First-principles data

Within a learned potential, harmonic, on a structure that the potential relaxed and DFT didn't, monoclinic BC2Li5 in C2/m, No. 12 is found to have an edge ratio ν_high/ν_low of the lowest-lying vibrational band gap predicted by an ML potential (1 for a gapless spectrum) of 1.39, a vibrational zero-point energy calculated with a machine learning force field of 83.4 meV atom⁻¹ and a vibrational contribution to the entropy at T = 298 K (ML potential) of 119.2 J/(mol K).

Within DFT (PBEsol), NaInO2 in R-3m is found to have a lowest q = 0 optical phonon frequency ν_opt (minus sign if imaginary) of 146.6 cm^-1, a linear CTE α_avg (300 K) of 14.01 ppm/°C, an α_⊥c(300 K) of 10.33 ppm/°C, a c-axis coefficient of thermal expansion (CTE) at 300 K of 21.38 ppm/°C, an overall Grueneisen parameter (T = 300 K) of 1.438 and a heat capacity C_p at 300 K of 85.56 J/(mol K).

Within PBEsol+DMFT at 600 K with U = 6 eV and a fixed double counting, paramagnetic, CaNi3 in R-3m (u: 6.0, double counting: fixed, kelvin: 600) is found to have a DMFT gap in the paramagnetic phase of 0.0 eV, a mass enhancement m*/m from DFT+DMFT of 1.5, a DMFT-calculated electronic heat capacity coefficient per f.u. of 21.0 mJ/(mol K²), a largest persistent on-site moment along one axis in the paramagnetic DMFT solution of 0.2 μ_B and a largest instantaneous local magnetic moment along one axis from DMFT of 0.98 μ_B. Experiment gives CaNi3 (R-3m) a band gap of 0 eV (a metal, no gap) and a Sommerfeld coefficient of 36.28 mJ/(mol K²) (with spin fluctuations fitted by a separate term, at a low temperature, by heat-pulse relaxation calorimetry, on a single crystal).

Within PET-OMAD-S (machine-learned potential), Sr3Ga3SiGe2H3 in R3 is found to have a linear CTE α_avg (300 K) of 19.02 ppm/°C, an overall Grueneisen parameter (T = 300 K) of 1.518, a heat capacity C_p at 300 K of 237.1 J/(mol K) and an entropy at 298.15 K of 341.4 J/(mol K).

cubic ReTa2Tc in Fm-3m, No. 225 was studied in r2SCAN, harmonic, where its ω_upper/ω_lower of the lowest phonon gap (r2SCAN, 1 if none) equals 1, its DFT-r2SCAN zero point energy equals 32.1 meV atom⁻¹ and its vibrational contribution to the entropy at 298 K using the r²SCAN functional equals 125.2 J/(mol K).

Within DFT-LDA, α-CsCl in Pm-3m (at 6 GPa) is found to have a mean electronic dielectric constant ε_∞ of 3.570, a linear CTE α_avg (300 K) of 16.11 ppm/°C, an overall Grueneisen parameter (T = 300 K) of 1.696, a heat capacity C_p at 300 K of 49.38 J/(mol K), an entropy at 298.15 K of 81.38 J/(mol K) and a long-wavelength refractive index n_∞ averaged over polarisation directions of 1.889. When CsCl (CsCl structure, Pm-3m) at ambient pressure is measured, the Grüneisen parameter is 2.06 (high-temperature limit). When CsCl (Pm-3m) at ambient pressure is measured, the electronic permittivity is 2.6 (table mostly at 300 K), the linear thermal expansion coefficient is 49.7 10⁻⁶/K (298 K), the heat capacity is 12.58 cal/(mol K) (273 to 293 K) and the refractive index is 1.64 (at 589.3 nm). When CsCl (cubic, Pm-3m) at ambient pressure is measured, the standard entropy is 101.2 J/(mol K) (298 K).

orthorhombic GdH2Ir in Cmcm, No. 63 (element: H) was studied in a learned potential, harmonic, at constant volume, on a structure that the potential relaxed and DFT didn't, where its harmonic heat capacity at 298 K by a learned potential equals 56.4 J/(mol K).

Within PBEsol, quasi-harmonic to first order, at constant pressure, with the electrons' part, if any, scheelite GeHfO4 is found to have a heat capacity at constant pressure at 300 K by PBEsol of 109.8 J/(mol K).

monoclinic BeLa2O4 in P21/c, No. 14 was studied in a learned potential, harmonic, at constant volume, on a structure that the potential relaxed and DFT didn't, where its harmonic heat capacity at 298 K by a learned potential equals 132.3 J/(mol K).

Within PBEsol, harmonic, Li2GeWO6 in R3 is found to have a ratio of upper to lower edge frequency of the lowest phonon band gap (PBEsol, 1 if no gap) of 1.06, a phonon zero-point energy (ZPE) with the PBEsol functional of 72.8 meV atom⁻¹, a harmonic lattice entropy at 298 K from PBEsol phonons of 164 J/(mol K) and a harmonic C_v(298 K) from PBEsol of 184 J/(mol K).

Within PET-OMAD-S (machine-learned potential), trigonal Au2CuY3 in P-3m1, No. 164 is found to have a linear CTE α_avg (300 K) of 13.58 ppm/°C, an overall Grueneisen parameter (T = 300 K) of 1.838, a heat capacity C_p at 300 K of 149.94 J/(mol K) and an entropy at 298.15 K of 287.58 J/(mol K).

Ca2NiFeO6 in R-3 was studied in r2SCAN+U, harmonic, where its high-to-low edge ratio of the lowest vibrational band gap in r2SCAN with a Hubbard U correction (1 if no gap exists) equals 1.07, its zero-point vibrational energy (ZPVE) calculated with r2SCAN+U equals 57.4 meV atom⁻¹ and its vibrational contribution to the entropy at T = 298 K from r2SCAN with a Hubbard U correction equals 208 J/(mol K).